[lab-measured] CsGaCl4 (Pnma, Z = 4, diffraction): cell volume = 785.6 Å³, or 32.73 Å³ per atom
[lab-measured] PuO2 (cubic, Fm-3m, 12 atoms per cell): cell volume = 157.1 Å³, or 13.09 Å³ per atom
[lab-measured] FeSe (NiAs type, P63/mmc, 4 atoms per cell, composition may deviate from nominal): cell volume = 66.25 Å³, or 16.56 Å³ per atom
[lab-measured] V3Si (A15, Pm-3n, 8 atoms per cell): cell volume = 105.2 Å³, or 13.14 Å³ per atom
[lab-measured] SrYb2O4 (Pnma, Z = 4, diffraction): cell volume = 391.6 Å³, or 13.99 Å³ per atom
[lab-measured] C6H3NClF5 (P-1, 32 atoms per cell, 173 K, diffraction): cell volume = 409.3 Å³, or 12.79 Å³ per atom
[lab-measured] NdMnSi2 (Cmcm, Z = 4, powder X-ray diffraction): cell volume = 286.1 Å³, or 17.88 Å³ per atom
[lab-measured] CuH5C5N2ClO3 (C2/c, Z = 8, 293 K, diffraction): cell volume = 1511 Å³, or 11.11 Å³ per atom
[lab-measured] C6H15O4N (P-3, 52 atoms per cell, 300 K, diffraction): cell volume = 397.3 Å³, or 7.64 Å³ per atom
[lab-measured] LaOs2 (MgZn2 type (C14), P63/mmc, 12 atoms per cell): cell volume = 231 Å³, or 19.25 Å³ per atom
[lab-measured] CaRuO3 (Pnma, 20 atoms per cell, diffraction): cell volume = 225.9 Å³, or 11.29 Å³ per atom
[lab-measured] ZrFe2 (Fd-3m, 24 atoms per cell, diffraction): cell volume = 355.9 Å³, or 14.83 Å³ per atom
[lab-measured] MoC (α, B1 type, Fm-3m, Z = 4, phase in sintered diamond-Mo composite, X-ray diffraction): cell volume = 77.85 Å³, or 9.73 Å³ per atom
[lab-measured] Ba3W2O9 (R-3c, hexagonal axes, Z = 6, diffraction): cell volume = 1243 Å³, or 14.80 Å³ per atom
[lab-measured] GdNi5 (CaZn5 type, P6/mmm, Z = 1, X-ray diffraction): cell volume = 82.86 Å³, or 13.81 Å³ per atom
[lab-measured] AlFe (B2, Pm-3m, 2 atoms per cell, powder, before milling, long-range order parameter 0.885, XRD full-pattern fitting): cell volume = 24.82 Å³, or 12.41 Å³ per atom
[lab-measured] NaAlH4 (tetragonal, I41/a, 24 atoms per cell, powder, 8 K, neutron diffraction): cell volume = 276.5 Å³, or 11.52 Å³ per atom
[lab-measured] RbOs2O6 (Fd-3m, Z = 8, 300 K, diffraction): cell volume = 1035 Å³, or 14.37 Å³ per atom
[lab-measured] Cs4PbI6 (R-3c, hexagonal axes, Z = 6, powder X-ray diffraction): cell volume = 3359 Å³, or 50.89 Å³ per atom
[lab-measured] NaAg2 (Fd-3m, Z = 8, quoted from Feschotte and Spitz): cell volume = 502.5 Å³, or 20.94 Å³ per atom
[lab-measured] C9H5ClN2O2 (P-1, 38 atoms per cell, 293 K, diffraction): cell volume = 413.5 Å³, or 10.88 Å³ per atom
[lab-measured] Gd3Ru4Ge13 (Pr3Rh4Sn13 type, Pm-3n, 40 atoms per cell): cell volume = 726.6 Å³, or 18.16 Å³ per atom
[lab-measured] Mg2Si (antifluorite, Fm-3m, 12 atoms per cell): cell volume = 254.8 Å³, or 21.24 Å³ per atom
[lab-measured] C20H20S4Sn (I-4, Z = 2, 100 K, diffraction): cell volume = 1027 Å³, or 11.41 Å³ per atom